Computed values

At the DFT-r2SCAN level, a (001)-oriented Cr5B2P surface [I4/mcm] (top layer half a plane of P, then 2 Cr) shows a half the trace of the surface stress tensor (tensile positive) of -1.3 N/m.

At the DFT-r2SCAN level, LaPtCrO6 [P-31c] shows a 11 component of the elastic stiffness tensor in Voigt notation of 258 GPa, a 12 component of the elastic stiffness tensor in Voigt notation of 157 GPa, a 13 component of the elastic stiffness tensor in Voigt notation of 104 GPa, a 33 component of the elastic stiffness tensor in Voigt notation of 169 GPa, a 44 component of the elastic stiffness tensor in Voigt notation of 50.0 GPa and a 15 component of the elastic stiffness tensor in Voigt notation of 22.0 GPa.

At the r2SCAN+U level, Na5MnZr2F15 [Cmcm] shows a magnetic moment per atom of 0.0 μB/atom.

According to r2SCAN+rVV10, BaAgBiCl6 [P-31c] has an E_hull of 90 meV per atom, a cohesive energy (E_coh) of 3.38 eV/atom, a mass per unit volume of 4.17 g cm⁻³ and a formation energy with SOC of -1.578 eV/atom.

At the r2SCAN+rVV10 level, SmPaSe4 [C2/m] (remark: 4f levels left out) shows a calculated E_gap of 1.2 eV.

At the RPBE level, Cs2KMnF6 [Fm-3m] shows a magnetic moment per atom of 0.4 μB/atom.

At the r2SCAN+rVV10 shifted to the HSE06 gap level, CsLi2AcSb2 [P-3m1] shows a calculated absorption edge offset above Eg of 0.51 eV, a direct absorption onset at α = 10 μm⁻¹ of 1.97 eV, a direct contribution to the absorption coefficient at 589 nm of 22 per μm and an ideal solar cell efficiency for a 0.5 μm thick absorber with direct absorption only of 18.2 %.

At the DFT-r2SCAN level, Mg2Zn3STe4 [R3m] (+1.5% biaxial strain in the (11-20) plane) shows an energy relative to the unstrained structure of 3.593 meV per atom and a mean in-plane stress (negative in compression) of 1.340 GPa.

According to r2SCAN+rVV10, YScTe2 [Imm2] has an absolute value of the spin moment μS at the Y site (SOC included) of 0.31 μB, an absolute value of the spin moment μS at the Sc site (SOC included) of 0.55 μB and a total spin magnetization with SOC of 1.77 μB per formula unit.

According to DFT-HSE06, F on O's site next to W on In's site in InGaZnO4 [P2/m] (an ordered alloy) has a (+3/+2) CTL above the VBM of 2.43 eV and a (+3/+2) CTL below the CBM of 0.56 eV.

According to DFT-r2SCAN, the (Y_Hf + Mg_Hf) complex in HfZrO4 [Pc] (an ordered alloy) (remark: Mg_Hf–Y_Hf(-3) can rearrange into a lower defect; Mg_Hf–Y_Hf can rearrange into a lower defect) has a metastable (−2/−3) CTL above the VBM of 0.68 eV.

According to PBEsol+DMFT, BaCoNiSb2 [I-4m2] has a highest long-lived on-site d-electron moment in the paramagnetic (PM) phase of 0.712 μB, a largest unscreened (instantaneous) d-shell local moment of 1.526 μB and a quasiparticle mass enhancement 1/Z of 1.798.

According to DFT-r2SCAN, antiperovskite Ca3SnO [Pm-3m] has an a-axis lattice thermal conductivity at room temperature (r2SCAN, phonon BTE) of 6.97 W/(m K), a b-axis lattice thermal conductivity at room temperature from the Boltzmann transport equation with r2SCAN of 6.97 W/(m K), a lattice thermal conductivity along the c axis at room temperature (BTE, r2SCAN) of 6.97 W/(m K), a thermal-conductivity-weighted median phonon mean free path at room temperature from r2SCAN BTE calculations of 13.1 nm, an isotopically pure average lattice thermal conductivity at room temperature (r2SCAN, BTE) of 7.15 W/(m K) and a relative weight of four-phonon processes in the scattering of heat-conducting phonons at room temperature (r2SCAN Boltzmann transport) of 10.2 %. When Ca3SnO (Pm-3m) is measured, the thermal conductivity is 1.7 W/(m K) (polycrystal, doped, 290 K, four-contact measurement).

According to HSE06+D3, Cu2SnS3 [Cc] has a V/N of 19 Å^3/atom. Measurements on it find a volume of 20.11 Å³/atom (diffraction).

At the r2SCAN, against HSE06's band edges level, Li_Mg in Mg4Nb2O9 [P-3c1] shows an acceptor ionization energy ΔEA from the valence band edge of 1.31 eV and a deepest defect transition level, from the nearer of the VBM and CBM of 1.31 eV.

At the DFT-r2SCAN level, La2Fe2Al2C [C2/m] shows a formation energy of -0.2 eV/atom.